DFT results

[HSE06 hybrid DFT] Ba2Cu(AsO4)2 [C2/m]: electronic permittivity = 2.81, refractive index = 1.68, birefringence = 0.071, reflectance below the gap = 0.064, electronic polarisability = 20.1 Å³ per formula unit
[HSE06 hybrid DFT] Sc2VO4(AsO4) [I-4m2]: electronic permittivity = 3.95, refractive index = 1.99, birefringence = 0.169, reflectance below the gap = 0.109, electronic polarisability = 16.5 Å³ per formula unit
[r2SCAN meta-GGA] Sr2Ta2O7 [Fd-3m]: electronic permittivity = 4.53, ionic permittivity = 90.0, refractive index = 2.13, birefringence = 0.000, reflectance below the gap = 0.130, electronic polarisability = 19.4 Å³ per formula unit
[r2SCAN and r2SCAN+rVV10] Rb3PbCl5 [Pnma]: electronic permittivity = 2.90, ionic permittivity = 5.50, refractive index = 1.70, birefringence = 0.007, reflectance below the gap = 0.067, electronic polarisability = 25.6 Å³ per formula unit
[HSE06 hybrid DFT] hexagonal CsMgPO4·6H2O: electronic permittivity = 2.25, refractive index = 1.50, birefringence = 0.011, reflectance below the gap = 0.040, electronic polarisability = 16.9 Å³ per formula unit
[r2SCAN and r2SCAN+rVV10] Ag2CdSiTeSe3 [Cm]: electronic permittivity = 7.74, ionic permittivity = 2.91, refractive index = 2.78, birefringence = 0.085, reflectance below the gap = 0.222, electronic polarisability = 35.1 Å³ per formula unit
[HSE06 hybrid DFT] KPb2Br5 [I4/mcm]: electronic permittivity = 4.52, refractive index = 2.13, birefringence = 0.238, reflectance below the gap = 0.130, electronic polarisability = 31.8 Å³ per formula unit; vs measured: KPb2Br5 (monoclinic, P21/c): refractive index = 2.189 (at 630 nm, least principal value)
[HSE06 hybrid DFT] MoSi2O6 [C2/c]: electronic permittivity = 3.33, refractive index = 1.83, birefringence = 0.033, reflectance below the gap = 0.085, electronic polarisability = 11.5 Å³ per formula unit
[HSE06 hybrid DFT] SrCoRuO5 [C2/c]: electronic permittivity = 7.03, refractive index = 2.65, birefringence = 0.163, reflectance below the gap = 0.205, electronic polarisability = 16.4 Å³ per formula unit
[HSE06 hybrid DFT] Sr2InGaO5 [Cmc21]: electronic permittivity = 3.67, refractive index = 1.92, birefringence = 0.074, reflectance below the gap = 0.099, electronic polarisability = 13.8 Å³ per formula unit
[HSE06 hybrid DFT] GaAlN2 [P3m1]: electronic permittivity = 4.61, refractive index = 2.15, birefringence = 0.033, reflectance below the gap = 0.133, electronic polarisability = 5.68 Å³ per formula unit; vs measured: Al0.5Ga0.5N (alloy, P63mc): electronic permittivity = 4.4 (film, in the basal plane, infrared ellipsometry)
[r2SCAN meta-GGA] wolframite-type MgMoO4 [P2/c]: electronic permittivity = 4.49, ionic permittivity = 9.98, refractive index = 2.12, birefringence = 0.260, reflectance below the gap = 0.129, electronic polarisability = 8.38 Å³ per formula unit; vs measured: MgMoO4 (C2/m): refractive index = 1.83 (powder, at 589 nm, middle principal value, grain immersion in white light)
[r2SCAN meta-GGA] strontium feldspar (SrAl2Si2O8): electronic permittivity = 2.51, ionic permittivity = 4.75, refractive index = 1.58, birefringence = 0.011, reflectance below the gap = 0.051, electronic polarisability = 14.0 Å³ per formula unit; vs measured: refractive index = 1.5871 (at 589 nm, greatest principal value, immersion)
[HSE06 hybrid DFT] Hg2CdO2(SeO4) [P-1]: electronic permittivity = 3.62, refractive index = 1.90, birefringence = 0.244, reflectance below the gap = 0.097, electronic polarisability = 17.3 Å³ per formula unit
[r2SCAN and r2SCAN+rVV10] Ge2O3(SO4) [Pmn2_1]: electronic permittivity = 2.57, ionic permittivity = 2.55, refractive index = 1.60, birefringence = 0.075, reflectance below the gap = 0.054, electronic polarisability = 11.5 Å³ per formula unit
[PBEsol+U] NaEuAsS4 [Ama2]: electronic permittivity = 5.73, ionic permittivity = 4.62, refractive index = 2.39, birefringence = 0.013, reflectance below the gap = 0.169, electronic polarisability = 24.2 Å³ per formula unit